DFT results

We ran r2SCAN+rVV10 on C30H28F4N12O6 [P-1] and found that its electron density-of-states effective mass is 13 m_0, its effective density of states in the conduction band at 300 K is 1.2e+21 cm⁻³, its spacing of the two lowest CBs is 1.34 eV, its effective hole mass is 10 m_0, its m*_DOS,h is 6.3 m_0 and its effective density of states for holes at T = 300 K is 4e+20 cm⁻³.
We ran r2SCAN+rVV10 on Li₃Mg₂Cu₃Ge₃ [#44] and found that its crystal density is 4.99 g cm⁻³, its energy of cohesion is 3.26 eV atom⁻¹ and its DOS at the Fermi level is 0.25 per eV per atom.
We ran r2SCAN+rVV10 on KPbRhBr₆ [#163] and found that its convex hull distance ΔE_hull is 77 meV/atom, its energy of cohesion is 3.06 eV atom⁻¹, its crystal density is 4.66 g cm⁻³ and its heat of formation with spin-orbit effects included is -0.943 eV atom⁻¹.
We ran r2SCAN on Mg₂B₂₄C [#118] and found that its pressure coefficient of the highest-frequency mode is 6.0 cm-1/GPa, its −d ln ω_max/d ln V is 1.15, its smallest Gruneisen parameter of phonon modes at 50 cm-1 and above is 0.5 and its bulk modulus B is 215 GPa.
When the (110) facet of La₂Ti₂O₇ (lanthanum dititanate) [#12] (film 17.3 angstroms in thickness) is calculated with vdW-DF2 (remark: doubtful: it includes the strain energy of another functional's geometry), the surface energy per unit area is 0.81 J m⁻².
When Sr₂Zn₄In₃Ga [#115] is calculated with r2SCAN, the reflectance dip wavelength is 490 nm and the reflectivity at the dip is 52 %.
When Cd₅MgS₄Se₂ [#25] is calculated with SevenNet-0 (machine-learned potential), the softest optical mode frequency at q = 0 (negative if unstable) is 26.81 cm⁻¹.
When CsBaCr3F12 [C2/c] is calculated with HSE06, the largest absolute integrated magnetization in any Cr atomic sphere is 2.39 Bohr magnetons.
When RbPSe₃ [#152] is calculated with r2SCAN+rVV10, the VB1–VB2 splitting is 0.00 eV.
We ran r2SCAN on K₂Al₂O(OH)₆ [#41] and found that its VB1–VB2 splitting is 0.00 eV.
We ran r2SCAN on FeCo₂AlC [#123] and found that its number of 2p electrons per carbon atom in filled states is 3.4 and its centre of gravity of the occupied C 2p states with respect to the Fermi energy is -6.07 eV.
When Ta₂C (tantalum hemicarbide) [#64] is calculated with r2SCAN, the V/N is 13.8 A^3/atom. In the lab, Ta2C (P-3m1) shows a volume of 13.77 Å³/atom (293 K, diffraction).
We ran r2SCAN on the (11-22) facet of Lu₂Zn₆Th₂O₆S₇ [#156] and found that its surface energy per unit area is 0.82 J m⁻².
When a Hf₂Si/Si (111) Schottky contact, with Ga segregated at the interface is calculated with r2SCAN with HSE06 band edges (remark: this method failed its lab check), the electron barrier height is 0.59 eV and the hole barrier height is 0.53 eV.
When FeO(SO₄) [#15] is calculated with r2SCAN+U, the maximum local spin magnetic moment μ_spin within a sphere is 3.30 Bohr magnetons and the relative energy of the lowest-lying non-altermagnetic spin structure (lowest altermagnet taken as zero) is -35 meV per magnetic atom.
When the (11-20) facet of LuBiO₃ [#161] (film 11.8 angstroms in thickness) is calculated with HSE06, the surface electron affinity (EA) is 2.75 eV.
We ran r2SCAN on Th₅Fe₁₉P₁₂ [#12] and found that its E_f is -0.63 eV atom⁻¹.
When Ag₄SiS₄ [#5] is calculated with r2SCAN shifted to the HSE06 gap, the long-wavelength refractive index is 2.64, the ε_inf is 6.96, the 589 nm refractive index is 2.98, the optical birefringence (λ → ∞) is 0.217, the birefringence at 589 nm is 0.366 and the direct optical absorption onset E_onset at 1 μm⁻¹ is 2.14 eV.
When InBO₂ [#76] is calculated with r2SCAN, the convex hull distance ΔE_hull is 76 meV/atom, the energy of cohesion is 5.50 eV atom⁻¹ and the crystal density is 4.30 g cm⁻³.
We ran PBEsol on Hg₂ZnSSe₂ [#44] and found that its E_f is -0.36 eV atom⁻¹.
We ran r2SCAN+rVV10 on Ca₁₀CuAg [#139] ((110) biaxial strain, ε = -2.4%) and found that its theoretical VBM–CBM gap is 0.00 eV.
We ran r2SCAN on Y₆MnTe₂ [#189] and found that its site magnetic moment (max.) is 3.65 Bohr magnetons, its saturation magnetisation μ_0M_s is 0.03 T, its abs((N_↑ − N_↓)/(N_↑ + N_↓)) at E_F is 19 % and its energy of the lowest non-ferromagnetic order relative to the ferromagnetic state is 39 meV per magnetic atom.
We ran r2SCAN shifted to the HSE06 gap on NaSnF5 [C2/c] and found that its direct optical absorption onset E_onset at 1 μm⁻¹ is 7.47 eV, its theoretical offset of the absorption onset above the band gap is 0.51 eV, its direct optical absorption onset E_onset at 10 μm⁻¹ is 7.99 eV, its direct absorption coefficient at 589 nm is 0.00 per μm and its maximum theoretical PV efficiency for a 0.5-micrometer-thick absorber (direct absorption only) is 0.0 %.
We ran r2SCAN+rVV10 shifted to the HSE06 gap on Cs₂NdTmSe₄ [#10] (remark: 4f levels left out) and found that its theoretical offset of the absorption onset above the band gap is 0.55 eV, its direct optical absorption onset E_onset at 10 μm⁻¹ is 3.29 eV, its direct absorption coefficient at 589 nm is 0.00 per μm and its maximum theoretical PV efficiency for a 0.5-micrometer-thick absorber (direct absorption only) is 3.9 %.
When D019 Ti₃In [#194] is calculated with isotropic Eliashberg theory in r2SCAN, the isotropic Eliashberg T_c (r2SCAN, SOC-corrected where applicable) is 0.0 K.
When Cu₃Sn [#139] is calculated with r2SCAN, the Cu–Cu nearest-neighbor distance is 2.70 angstrom and the minimum copper–tin bond distance d_min is 2.70 angstrom.
When Cs₂AmNb₂O₇ [#63] is calculated with r2SCAN, the maximum local spin magnetic moment μ_spin within a sphere is 6.00 Bohr magnetons.
When LiYbS₂ (lithium ytterbium sulfide) [#166] is calculated with WC, the theoretical VBM–CBM gap is 0.00 eV.
We ran HSE06 on CrCl₂ (chromium(II) chloride) [#88] and found that its theoretical VBM–CBM gap is 3.47 eV.
We ran r2SCAN on Ti₆MoRu [#139] and found that its mean Bader basin volume V_Bader of Ti is 14.3 Å3, its mean Bader basin volume V_Bader of Mo is 21.6 Å3 and its mean Bader basin volume V_Bader of Ru is 23.2 Å3.
When CuInSiS4 [I-4] is calculated with r2SCAN, the Kurtz–Perry effective second-harmonic generation coefficient d_KP is 37.6 pm/V, the maximum SHG coefficient d for parallel pump and harmonic polarizations is 51.3 pm/V and the nonlinear optical Miller delta δ_M is 0.265 pm/V.
When La₃NiInS₇ [#173] is calculated with r2SCAN, the maximum phonon frequency is 365 cm⁻¹, the highest Γ-point LO phonon wavenumber is 365 cm⁻¹, the ⟨ω_ph⟩ is 178 cm⁻¹, the Debye temperature θ_D from the average phonon frequency is 342 K, the width of the widest forbidden frequency range between phonon bands is 26 cm⁻¹ and the zero-point energy is 33.2 meV/atom.